Simulation summary

compound & space group & case & theory & remark & result & experiment \\
\hline
NaCl & - & - & PBEsol & - & hole conductivity effective mass (directional harmonic mean) 1.242 m_e & - \\
cubic AlP & - & - & GLLB-SC & - & hole conductivity effective mass (directional harmonic mean) 0.394 m_e & - \\
CsH₂PO₄ & P2₁/m, monoclinic & (001) in-plane biaxial strain of +1.5% & revPBE+D3(BJ) & doubtful & hole conductivity effective mass (directional harmonic mean) 5.896 m_e & - \\
LuScInN₃ & I4mm, tetragonal & - & r²SCAN & - & hole conductivity effective mass (directional harmonic mean) 0.368 m_e & - \\
MoCrO6 & Amm2 & -0.75% biaxial strain in the (001) plane & PBEsol & - & hole conductivity effective mass (directional harmonic mean) 1.488 m_e; strain energy 0.982 meV/atom; avg. in-plane stress (+ = tension) -1.377 GPa & - \\
rocksalt CaS & Fm-3m, cubic & at 2 GPa & PBE & - & hole conductivity effective mass (directional harmonic mean) 0.494 m_e; Hill shear modulus 42.37 GPa; modulus of elasticity (Hill average) 104.5 GPa; c11 143.7 GPa; c12 26.02 GPa & - \\
ordered MoSe₀.₂₅Te₁.₇₅ & Pm, monoclinic & - & LDA & - & hole conductivity effective mass (directional harmonic mean) 1.798 m_e & - \\
TiSiC₂ & P3m1, trigonal & +2.25% [11-20] uniaxial strain & MS2 & doubtful: the k-points may have missed a band edge, or a crossing of bands & hole conductivity effective mass (directional harmonic mean) 0.432 m_e & - \\
ordered In₀.₅Sc₀.₅N & P-4m2, tetragonal & - & PBE & - & hole conductivity effective mass (directional harmonic mean) 1.130 m_e & - \\
BeCdSSe & P3m1, trigonal & (0001) in-plane biaxial strain of -0.75% & optB86b-vdW & - & hole conductivity effective mass (directional harmonic mean) 0.342 m_e; strain energy 0.916 meV/atom; avg. in-plane stress (+ = tension) -0.788 GPa & - \\
CdHgZnTe₃ & Cm, monoclinic & - & r2SCAN+rVV10 & - & hole conductivity effective mass (directional harmonic mean) 0.133 m_e & - \\
K₂BiCPO₇ & P2₁/m, monoclinic & +4.5% [100] uniaxial strain & optB88-vdW & doubtful & hole conductivity effective mass (directional harmonic mean) 1.440 m_e & - \\
AlAs & - & at 4 GPa & r²SCAN & - & hole conductivity effective mass (directional harmonic mean) 0.281 m_e & - \\
GaAl₂P₂As & Cm, monoclinic & - & PBEsol+D3 & - & hole conductivity effective mass (directional harmonic mean) 0.263 m_e & - \\
InAl2PAs2 & P3m1 & - & PBEsol+D3(BJ) & - & hole conductivity effective mass (directional harmonic mean) 0.193 m_e & - \\
HgMgS2 & P3m1 & - & GLLB-SC & - & hole conductivity effective mass (directional harmonic mean) 0.426 m_e & - \\
antifluorite Rb2Se & Fm-3m & at 1 GPa & PBEsol+D3+SOC & - & hole conductivity effective mass (directional harmonic mean) 2.262 m_e & - \\
Y₂ScGaN₄ & R-3m, rhombohedral & - & PBE & - & hole conductivity effective mass (directional harmonic mean) 0.573 m_e & - \\
wurtzite CdS & P6₃mc, hexagonal & at 1.5 GPa & LDA & - & hole conductivity effective mass (directional harmonic mean) 0.300 m_e & CdS (wurtzite, P63mc) at ambient pressure: hole mass 0.8 m_e \\
spinel Lu₂CdSe₄ & - & (110) in-plane biaxial strain of +1% & PBEsol & - & hole conductivity effective mass (directional harmonic mean) 0.273 m_e; strain energy 1.425 meV/atom; avg. in-plane stress (+ = tension) 0.921 GPa & - \\
K₂Sb₂Al₂O₇ & P-3m1, trigonal & - & r2SCAN+rVV10 & - & hole conductivity effective mass (directional harmonic mean) 3.147 m_e & - \\
wurtzite ZnS & P6₃mc, hexagonal & (0001) in-plane biaxial strain of +2% & GLLB-SC & - & hole conductivity effective mass (directional harmonic mean) 0.459 m_e & unstrained ZnS (P63mc): hole mass 0.49 m_e (in the basal plane, top) \\
ordered K₀.₅Li₀.₅Br & P4/mmm, tetragonal & - & PBE+D3 & - & hole conductivity effective mass (directional harmonic mean) 1.127 m_e & - \\
c-BP & - & at 10 GPa & r²SCAN & - & hole conductivity effective mass (directional harmonic mean) 0.259 m_e & - \\